Compound & Space group & System & Theory & Result & lab value \\
\hline
tetragonal TbZnSbO & P4/nmm, tetragonal & - & PBEsol, harmonic & phonon entropy at 298 K calculated with the PBEsol functional 144.0 J/(mol K); PBEsol-calculated frequency of the lowest-lying cell-doubling phonon (negative for an unstable mode) 20 cm⁻¹; highest Γ-point phonon frequency without LO-TO splitting (PBEsol) 464 cm⁻¹; average phonon frequency (PBEsol) 185 cm⁻¹; PBEsol zero-point energy 34.4 meV atom⁻¹; PBEsol ω_upper/ω_lower of the first phonon gap (1 if gapless) 1.40 & - \\
rock-salt CsI & - & - & LDA & average linear thermal expansion coefficient at 300 K 29.97 ppm/K; overall Grueneisen parameter (T = 300 K) 1.517; Cp (300 K) 51.60 J/(mol K); S at 298.15 K 121.12 J/(mol K) & CsI (CsCl structure, Pm-3m): Grüneisen parameter 2 (298 K, thermal expansion data); CsI (Pm-3m): linear thermal expansion coefficient 48.6 10⁻⁶/K (traces of 0.01% Na, 0.05% Rb), heat capacity 52.8 J/(mol K) (298.15 K, evaluated compilation), standard entropy 123.05 J/(mol K) (298.15 K) \\
trigonal CaCu2S2 & P-3m1, trigonal & - & r2SCAN, quasi-harmonic to first order, at constant pressure, with the electrons' part, if any & r2SCAN-calculated heat capacity Cp at 300 K 121.5 J/(mol K) & - \\
CaBe2P2 & P-3m1 & - & r2SCAN, quasi-harmonic to first order, at constant pressure & r2SCAN-calculated heat capacity Cp at 300 K 103.0 J/(mol K) & - \\
Nb & Im-3m & - & PBE & average linear thermal expansion coefficient at 300 K 7.819 ppm/K; overall Grueneisen parameter (T = 300 K) 1.756; Cp (300 K) 25.23 J/(mol K); S at 298.15 K 36.50 J/(mol K) & linear thermal expansion coefficient 7.1 10⁻⁶/K (bcc, 291 to 373 K), Grüneisen parameter 1.68, heat capacity 24.6 J/(mol K) (bcc, 298.15 K), standard entropy 36.4 J/(mol K) (298.15 K, evaluated compilation) \\
half-Heusler ScPtSb & F-43m & - & r2SCAN+rVV10, harmonic, at constant volume & molar heat capacity at constant volume at 298 K (harmonic, r²SCAN) 70.5 J/(mol K) & - \\
rhombohedral Lu3AlO6 & R-3, rhombohedral & - & r2SCAN, harmonic & first phonon band gap edge ratio from r2SCAN (upper/lower, 1 when there is no gap) 1.28; zero-point vibrational energy (ZPVE) from the r2SCAN meta-GGA 65.4 meV atom⁻¹; vibrational entropy S_vib at 298 K (r2SCAN) 193 J/(mol K) & - \\
rhombohedral PmErIn2Te4 & R-3m, rhombohedral & - & PBEsol, quasi-harmonic to first order, at constant pressure & constant-pressure heat capacity at 300 K calculated with PBEsol 202.4 J/(mol K) & - \\
KSnAs & P63mc & - & PBEsol & S at 298.15 K 128.13 J/(mol K) & - \\
tetragonal KMgSb & P4/nmm, tetragonal & - & PBEsol & average linear thermal expansion coefficient at 300 K 21.87 ppm/K; overall Grueneisen parameter (T = 300 K) 1.249; Cp (300 K) 73.56 J/(mol K); S at 298.15 K 118.08 J/(mol K) & - \\
LaPO4 & I41/amd & - & PBEsol & lowest optical phonon frequency at Γ (imaginary shown as negative) 103.1 cm⁻¹; average linear thermal expansion coefficient at 300 K 4.318 ppm/K; linear thermal expansion coefficient perpendicular to the c axis at 300 K 4.001 ppm/K; linear thermal expansion coefficient parallel to the c axis at 300 K 4.952 ppm/K; overall Grueneisen parameter (T = 300 K) 0.729; Cp (300 K) 103.62 J/(mol K) & LaPO4 (P21/c): linear thermal expansion coefficient 10 10⁻⁶/K (polycrystal, 293 to 1273 K), heat capacity 101.3 J/(mol K) (298 K, calorimetry); LaPO4 (monazite, P21/c): linear thermal expansion coefficient 10.5 10⁻⁶/K \\
cubic ScCu2Al & Fm-3m, cubic & - & PET-OMAD-S (machine-learned potential) & lowest optical phonon frequency at Γ (imaginary shown as negative) 116.3 cm⁻¹; average linear thermal expansion coefficient at 300 K 15.57 ppm/K; overall Grueneisen parameter (T = 300 K) 1.866; Cp (300 K) 95.28 J/(mol K); S at 298.15 K 129.12 J/(mol K) & - \\
rock-salt LiCl & - & at a pressure of 7.5 GPa & PBEsol & average linear thermal expansion coefficient at 300 K 19.73 ppm/K; overall Grueneisen parameter (T = 300 K) 1.505; Cp (300 K) 44.54 J/(mol K); S at 298.15 K 46.22 J/(mol K) & LiCl (Fm-3m) at ambient pressure: linear thermal expansion coefficient 44 10⁻⁶/K, Grüneisen parameter 1.52 (298 K, thermal expansion), heat capacity 47.99 J/(mol K) (298 K); LiCl (cubic, Fm-3m) at ambient pressure: standard entropy 59.3 J/(mol K) (298 K) \\
cubic ordered BeTe0.75S0.25 & P-43m, cubic & - & PBEsol & average linear thermal expansion coefficient at 300 K 7.461 ppm/K; overall Grueneisen parameter (T = 300 K) 0.892; Cp (300 K) 40.56 J/(mol K); S at 298.15 K 47.62 J/(mol K) & - \\
lonsdaleite Ge & - & at a pressure of 1.5 GPa & PBEsol & S at 298.15 K 32.12 J/(mol K) & Ge (Fd-3m) at ambient pressure: standard entropy 31 J/(mol K) (298 K) \\
rhombohedral Al4C3 & - & at a pressure of 10 GPa & PET-OMAD-S (machine-learned potential) & S at 298.15 K 84.70 J/(mol K) & Al4C3 (R-3m) at ambient pressure: standard entropy 89 J/(mol K) (298 K) \\
orthorhombic Ba2YInO5 & Ima2, orthorhombic & - & PBEsol, harmonic, at constant volume & PBEsol harmonic phonon heat capacity CV at 298 K 193.5 J/(mol K) & - \\
diamond cubic Si & Fd-3m, cubic & - & PET-OMAD-S (machine-learned potential) & average linear thermal expansion coefficient at 300 K 2.073 ppm/K; overall Grueneisen parameter (T = 300 K) 0.329; Cp (300 K) 20.10 J/(mol K); S at 298.15 K 20.08 J/(mol K) & linear thermal expansion coefficient 2.6 10⁻⁶/K (diamond cubic, 300 K), Grüneisen parameter 0.44 (single crystal, 300 K), heat capacity 4.8 cal/(mol K) (298 K, crystalline), standard entropy 4.5 cal/(mol K) (cubic) \\
Al3PSb2 & P3m1 & - & PET-OMAD-S (machine-learned potential) & lowest optical phonon frequency at Γ (imaginary shown as negative) 43.88 cm⁻¹; average linear thermal expansion coefficient at 300 K 2.868 ppm/K; linear thermal expansion coefficient perpendicular to the c axis at 300 K 1.648 ppm/K; linear thermal expansion coefficient parallel to the c axis at 300 K 5.309 ppm/K; overall Grueneisen parameter (T = 300 K) 0.356; Cp (300 K) 133.74 J/(mol K) & - \\
CaCd & R-3m & - & PBEsol & average linear thermal expansion coefficient at 300 K 20.20 ppm/K; overall Grueneisen parameter (T = 300 K) 1.432; Cp (300 K) 50.72 J/(mol K); S at 298.15 K 90.18 J/(mol K) & - \\
trigonal Li5VO2F4 & P-3m1, trigonal & - & harmonic phonons (r2SCAN+U, with PBEsol+U's Born charges) & first phononic bandgap edge ratio f_upper/f_lower from r2SCAN+U (1 when there is no gap) 1; zero-point vibrational energy (ZPVE) calculated with r2SCAN+U 63.8 meV atom⁻¹; vibrational entropy at 298 K (r2SCAN+U) 204 J/(mol K); phonon heat capacity at 298 K in the harmonic approximation (r2SCAN+U) 236 J/(mol K) & - \\
half-Heusler TiNiSi & - & - & PBEsol & lowest optical phonon frequency at Γ (imaginary shown as negative) 305.5 cm⁻¹; average linear thermal expansion coefficient at 300 K 7.105 ppm/K; overall Grueneisen parameter (T = 300 K) 1.427; Cp (300 K) 65.13 J/(mol K); S at 298.15 K 63.87 J/(mol K) & - \\
Lu2MnPt2 & Immm & - & r2SCAN, harmonic, at constant volume & molar heat capacity at constant volume at 298 K (harmonic, r²SCAN) 121.0 J/(mol K) & - \\
rutile MgF2 & P42/mnm & - & PBEsol & S at 298.15 K 57.66 J/(mol K) & standard entropy 57.2 J/(mol K) (rutile, 298 K) \\
wurtzite InSb & P63mc & started as wurtzite & PET-OMAD-S (machine-learned potential) & lowest optical phonon frequency at Γ (imaginary shown as negative) 32.89 cm⁻¹; average linear thermal expansion coefficient at 300 K -1.036 ppm/K; linear thermal expansion coefficient perpendicular to the c axis at 300 K -2.957 ppm/K; linear thermal expansion coefficient parallel to the c axis at 300 K 2.806 ppm/K; overall Grueneisen parameter (T = 300 K) -0.120; Cp (300 K) 48.40 J/(mol K) & InSb (F-43m): linear thermal expansion coefficient 5.04 10⁻⁶/K (300 K, handbook value), linear thermal expansion coefficient 5.37 10⁻⁶/K (295 K), linear thermal expansion coefficient 5 10⁻⁶/K (293 K, provisional recommended value), Grüneisen parameter 0.56 (high-temperature value, thermal expansion), heat capacity 12.3 cal/(mol K) (298 K, calorimetry) \\
tetragonal TiZnAl2 & P4/mmm, tetragonal & - & r2SCAN, harmonic, at constant volume & molar heat capacity at constant volume at 298 K (harmonic, r²SCAN) 88.8 J/(mol K) & - \\
tetragonal Cd2Pb3 & I4/mmm, tetragonal & - & a learned potential, harmonic, on a structure that the potential relaxed and DFT didn't & MLIP ratio of the top to the bottom of the first phonon gap (1 if gapless) 1; EZP (ML potential) 10.3 meV atom⁻¹; vibrational entropy at 298 K by a learned potential 306.5 J/(mol K) & - \\
nickeline (NiAs) & - & - & PET-OMAD-S (machine-learned potential) & S at 298.15 K 68.40 J/(mol K) & standard entropy 45.4 J/(mol K) (298.15 K) \\
AlB2-type TiB2 & P6/mmm & at 7.5 GPa & PET-OMAD-S (machine-learned potential) & S at 298.15 K 26.259 J/(mol K) & TiB2 (hexagonal, P6/mmm) at ambient pressure: standard entropy 28.5 J/(mol K) (298 K) \\
CdZnSSe & P3m1 & - & PET-OMAD-S (machine-learned potential) & S at 298.15 K 146.56 J/(mol K) & - \\
orthorhombic In2AlSb3 & Imm2, orthorhombic & - & PET-OMAD-S (machine-learned potential) & lowest optical phonon frequency at Γ (imaginary shown as negative) 44.65 cm⁻¹; average linear thermal expansion coefficient at 300 K 6.206 ppm/K; overall Grueneisen parameter (T = 300 K) 0.693; Cp (300 K) 143.04 J/(mol K); S at 298.15 K 243.78 J/(mol K) & - \\
D023 TiAl3 & I4/mmm & - & PET-MAD corrected by r2SCAN, by thermodynamic integration & melting temperature 1860 K; enthalpy of fusion from a DFT-corrected potential 131.6 kJ/mol; solid-to-liquid volume change predicted by a DFT-corrected ML potential 11.2 % & TiAl3 (tI8, I4/mmm): melting point 1393 °C, or 1666 K \\